Benchmark for hübnerite (MnWO4)

Highest zone-center phonon (calculated without LO-TO splitting): calculated: DFT-r2SCAN 843 cm⁻¹; vdW-DF-cx 788 cm⁻¹; revPBE 797 cm⁻¹; r2SCAN+rVV10 842 cm⁻¹; DFT-PBEsol 779 cm⁻¹; HSEsol 907 cm⁻¹; r2SCANh 885 cm⁻¹; vdW-DF3-opt2 782 cm⁻¹; DFT (LDA) 768 cm⁻¹; DFT-PBE 789 cm⁻¹; MS2 823 cm⁻¹; r2SCAN0 930 cm⁻¹; PBE0 906 cm⁻¹; DFT-HSE06 903 cm⁻¹ | experiment: 885 cm⁻¹ (Raman and IR spectroscopy)
Volume: calculated: r2SCAN+rVV10 11.26 Å³/atom; revPBE 12.01 Å³/atom; DFT-r2SCAN 11.4 Å³/atom; BEEF-vdW 11.93 Å³/atom; DFT-HSE06 11.59 Å³/atom; DFT (LDA) 10.6 Å³/atom; PET-OMATPES (a learned potential that was trained on r2SCAN), at its own relaxed structure and not DFT's 11.45 Å³/atom; AM05 11.19 Å³/atom; PBE0 11.59 Å³/atom; DFT-PBEsol 11.22 Å³/atom; DFT-PBE 11.64 Å³/atom; LAK 11.73 Å³/atom; vdW-DF2 12.18 Å³/atom; HSEsol 11.26 Å³/atom | experiment: 11.50 Å³/atom (diffraction); 11.58 Å³/atom (diffraction); 11.58 Å³/atom (diffraction); 11.53 Å³/atom (diffraction)
Heat capacity at 300 K: calculated: PBEsol, quasi-harmonic to first order, at constant pressure, with the electrons' part, if any 115.2 J/(K mol MnWO4); r2SCAN+U 113.4 J/(K mol MnWO4); a learned potential, quasi-harmonic to first order, at constant pressure, on a structure that the potential relaxed and DFT didn't 112.8 J/(K mol MnWO4) | experiment: 29.4 cal/(mol K) (heat capacity, 294 K); 124.3 J/(mol K) (heat capacity, hübnerite, 298.15 K); 29.7 cal/(mol K) (heat capacity, 298 K)
Static dielectric constant: calculated: HSEsol 15.1; PBE0 15.6; BLYP 21.2; B3LYP 16.4; r2SCAN, with HSE06's ε∞ 15.5; r2SCAN+U, with HSE06's ε∞ 15.1; DFT-HSE06 15.6; revPBE 21; DFT-PBE 20.6; r2SCAN+U+rVV10, with HSE06's ε∞ 14.8; r2SCAN+U and HSE06 15.1; RPBE 21.2; DFT (LDA) 25.8; DFT-PBEsol 21.5 | experiment: 14.3 (298 K, component 22, at 5 to 500 kHz)
Thermal expansion at 300 K: calculated: DFT-PBEsol 9 10⁻⁶/K; a learned potential, quasi-harmonic to first order, on a structure that the potential relaxed and DFT didn't 7 10⁻⁶/K; PBEsol, quasi-harmonic to first order 8.6 10⁻⁶/K; r2SCAN+U 7.7 10⁻⁶/K | experiment: 7.7 10⁻⁶/K
Electronic dielectric constant: calculated: DFT (LDA) 14.3; r2SCAN+U shifted to the HSE06 gap 5.06; r2SCAN+U and HSE06 4.71; RPBE 6.44; HSE06, on the structure from r2SCAN+U 4.71; PBE0 4.56; HSE06, on the structure from r2SCAN+U+rVV10 4.81; B3LYP 4.71; revPBE 6.69; DFT-PBE 7.66; r2SCAN+U with independent particles and HSE06's gap, on the r2SCAN+U structure 5.06; DFT-PBEsol 9.74; BLYP 7.36; DFT-HSE06 4.6 | experiment: 5.59 (monoclinic wolframite-type, single crystal, along a, 10 K, polarized infrared reflectivity)
Bulk modulus: calculated: RPBE, Reuss's bound, as under hydrostatic pressure 89.5 GPa; DFT-PBE 119 GPa; PBE0 135 GPa; LAK, under hydrostatic pressure 135 GPa; PBE+U 122 GPa; DFT-PBEsol 135 GPa; BLYP 109 GPa; vdW-DF-cx 132 GPa; DFT-HSE06 134 GPa; r2SCAN+rVV10 145 GPa; RPBE 96.5 GPa; DFT-r2SCAN 139 GPa; r2SCAN+U, under hydrostatic pressure 138 GPa; rVV10, under hydrostatic pressure 128 GPa | experiment: 131 GPa (single crystal, high-pressure single-crystal diffraction of Macavei and Schulz)
Density: calculated: r2SCAN+U+rVV10 7.31 g/cm³; r2SCAN+U 7.22 g/cm³; DFT-PBEsol 7.465 g/cm³; DFT-HSE06 7.23 g/cm³; DFT-r2SCAN 7.35 g/cm³; r2SCAN+rVV10 7.44 g/cm³; DFT-PBE 7.2 g/cm³ | experiment: 7.2 g/cm³ (monoclinic, 298 K)
Formation energy: calculated: DFT-PBE -1.961 eV/atom; rev-vdW-DF2 -2.11 eV/atom; r2SCAN+U+rVV10 -2.262 eV/atom; revPBE -1.851 eV/atom; DFT-PBEsol -1.982 eV/atom; rVV10 -2.15 eV/atom; DFT-HSE06 -2.163 eV/atom; BLYP -2.123 eV/atom; DFT-r2SCAN -2.302 eV/atom; DFT (LDA) -2.174 eV/atom; PBE0 -2.175 eV/atom; optB88-vdW -2.223 eV/atom; r2SCANh -2.322 eV/atom; revTPSS -1.941 eV/atom | experiment: -315.52 kcal/mol, or -2.2804 eV/atom (formation enthalpy, 298 K, derived using literature thermochemical data, hydrogen reduction equilibrium); -1305 kJ/mol, or -2.254 eV/atom (formation enthalpy, monoclinic, 298 K)